Simulation summary

1. loellingite FeAs2, uniaxially strained by -1.5% along [100]: PET-MAD-S 1.6 (machine-learned potential) volume 15 Å³/atom; vs measured: unstrained FeAs2 (Pnnm): volume 15.23 Å³/atom (diffraction)